Calculated properties

According to r2SCAN+rVV10, Nb2 O5 (space group C2/m) (+1.6% uniaxial strain along [100]) (remark: doubtful: it relaxed to a cell whose proportions differ from the given one's by over 8%) has a mean atomic volume of 16.8 A^3/atom. Experiment gives unstrained Nb2 O5 (C2/m) a volume of 14.64 Å³/atom (diffraction).

At the HSE06 level, ScAg5 (space group C2/m) (-1% biaxial strain in the (010) plane) shows a mean atomic volume of 18.2 A^3/atom.

According to r2SCAN+rVV10, Ga4 I5 In1 (space group Immm) has a mean atomic volume of 35.5 A^3/atom.

According to PBEsol, Ce7 Ni3 (space group P6_3mc) (remark: it relaxed far from the starting structure) has a mean atomic volume of 21.9 A^3/atom.

According to HSE06, Cr1 F4 Sr1 (space group I4/mcm) (spins ferromagnetic) has a mean atomic volume of 14.9 A^3/atom. When Cr1 F4 Sr1 (I4/mcm) is measured, the volume is 14.64 Å³/atom (diffraction).

At the HSE06 level, Al3 Co4 Ni3 (space group P3m1) shows a mean atomic volume of 12.5 A^3/atom.

At the r²SCAN level, C1 La1 Mn2 Si1 (space group Cmcm) shows a mean atomic volume of 16.0 A^3/atom.

According to PET-OMAD-S (machine-learned potential), Au1 In1 Sc1 Zn1 (space group F-43m) has a mean atomic volume of 18.1 A^3/atom.